| Formula | Symmetry | Case | Method | Remark | Result | experiment |
|---|---|---|---|---|---|---|
| triclinic MgIn₂SeS₃ | P1, triclinic | +1.2% [100] uniaxial strain | DFT (PBEsol) | - | calculated Eg^dir 1.646 eV | - |
| rock-salt CaO | Fm-3m | +1.6% uniaxial strain along [110], other dimensions held | TPSSh | - | calculated Eg^dir 5.061 eV | unstrained CaO (NaCl type, Fm-3m): smallest direct gap 6.88 eV (single crystal, 2 K, direct gap at X point) |
| trigonal barium scandium aluminum oxide (Ba₂ScAl₃O₈) | P3, trigonal | - | HISS | - | calculated Eg^dir 6.213 eV | - |
| tetragonal potassium orthovanadate (K₃VO₄) | I4̄2m, tetragonal | biaxially strained by -1% in the (001) plane | HSE06 hybrid DFT | - | calculated Eg^dir 5.253 eV | - |
| In3Al3Sb5As | P3m1 | - | HSE12 | - | calculated Eg^dir 0.659 eV | - |
| orthorhombic tin platinum oxide (SnPtO₄) | Cmmm, orthorhombic | biaxially strained by +0.75% in the (100) plane | r²SCAN+D3(BJ) | - | calculated Eg^dir 0.171 eV | - |
| monoclinic Bi₂InO₄F(010) surface | C2/m, monoclinic | 5.1 Å thick film | HSE06 hybrid DFT | - | calculated Eg^dir 2.501 eV | - |
| monoclinic magnesium silver aluminum selenide (MgAgAlSe₃) | Cm, monoclinic | -2% [010] uniaxial strain | GW (G0W0@HSE06) | - | calculated Eg^dir 2.475 eV | - |
| tetragonal sodium gold carbide (NaAuC₂) | P4/mmm, tetragonal | (110) surface, 10.5 Å thick film | HSE06 hybrid DFT | - | calculated Eg^dir 2.507 eV | - |
| rhombohedral Ga₃AlBAs₅ | R3m, rhombohedral | lattice parameters set to Ga₃AlBP₅ values | HSE06 hybrid DFT | - | calculated Eg^dir 0.963 eV | - |
| monoclinic InGaBAlP₄ | Pm, monoclinic | -2.4% [001] uniaxial strain | TASK | - | calculated Eg^dir 1.149 eV | - |
| rhombohedral mercury lead chloride (HgPbCl₆) | R3̄, rhombohedral | lattice parameters set to HgSnCl₆ values | r2SCAN meta-GGA | - | calculated Eg^dir 1.047 eV | - |
| triclinic C₄H₈N₁₀O₈ | P1̄, triclinic | pressure: 3 GPa | HSE06+D3(BJ) | doubtful: the cell isn't fully relaxed | calculated Eg^dir 3.872 eV; mh* (harmonic average over directions) 4.851 m_e | - |
| tetragonal CsK₂OCl | P4/mbm, tetragonal | - | DFT-LDA | - | calculated Eg^dir 0.489 eV | - |
| rhombohedral germanium diiodide (GeI₂) | R3̄m, rhombohedral | - | r²SCAN+rVV10 | - | calculated Eg^dir 2.229 eV | GeI2 (P-3m1): band gap 2.59 eV (optical measurement) |
| tetragonal CsRbK₂Sr₄Bi₄ | I4mm, tetragonal | +1.6% (001) biaxial strain, out-of-plane dimension fixed | r2SCAN meta-GGA | - | calculated Eg^dir 1.125 eV | - |